{"formula": "HfZr₂W₆", "sg": "I4₁/amd", "xc": "DFT (r2SCAN)", "energy of formation [eV/atom]": -0.14}
{"formula": "RbMn₂S₄", "sg": "P2/m", "xc": "DFT (PBE)", "density [g/cm³]": 3.40, "cohesive energy [eV/atom]": 3.74, "states at Fermi level [per eV per atom]": 0.50}
{"formula": "LiBO₂", "sg": "I4̄2d", "xc": "GW (G0W0@r2SCAN)", "computed band gap [eV]": 10.83, "observed": "LiBO2 (P21/c): optical gap 7.56 eV (vacuum-UV transmission cutoff)"}
{"formula": "cubic SrTiO₃", "sg": "Pm3̄m", "case": "In incorporated on the Ti sublattice, 1 in 8", "xc": "DFT (r2SCAN)", "remark": "doubtful", "net spin moment of the cell [μB]": 0.004, "largest spin moment on one atom [μB]": 0.000}
{"formula": "Cs₂KSbBr₆", "sg": "Fm3̄m", "xc": "HSEsol", "computed band gap [eV]": 3.54}
{"formula": "Ir2BeSi", "sg": "Fm-3m", "xc": "DFT (PBEsol)", "logarithmic mean energy of the phonons that couple [meV]": 12.0, "product of λ and the phonons' mean square energy [meV²]": 98}
{"formula": "Ti₄MnGa₃", "sg": "I4/mcm", "xc": "DFT (r2SCAN)", "density [g/cm³]": 5.94, "energy above competing phases [meV/atom]": -31, "cohesive energy [eV/atom]": 4.30, "states at Fermi level [per eV per atom]": 0.46}
{"formula": "MoSSe", "case": "2D sheet, two layers, parallel, S over Se", "xc": "DFT (LDA)", "computed smallest direct gap [eV]": 1.067}
{"formula": "Sr₂CaWO₆", "sg": "Imm2", "xc": "hybrid DFT (HSE06)", "computed band gap [eV]": 4.25, "observed": "Sr2CaWO6 (double perovskite, P21/c): band gap 3.51 eV (powder, optical gap quoted from earlier work)"}
{"formula": "AlIrAgCu", "sg": "P3m1", "case": "on the lattice of RuIrAgCu", "xc": "DFT (PBEsol)", "resistivity from phonons at 300 K (in the basal plane) [μΩ cm]": 12.80, "resistivity from phonons at 300 K (along c) [μΩ cm]": 12.96, "electron-phonon coupling constant λ": 0.407, "electrons' mean free path at 300 K [nm]": 8.700}
{"formula": "half-Heusler LiAlSi", "xc": "hybrid DFT (HSE06)", "computed least direct gap [eV]": 2.29, "density [g/cm³]": 2.00, "energy above competing phases [meV/atom]": -110}
{"formula": "CsNaO", "sg": "P21/c", "xc": "G0W0 with spin-orbit coupling", "computed band gap [eV]": 3.35}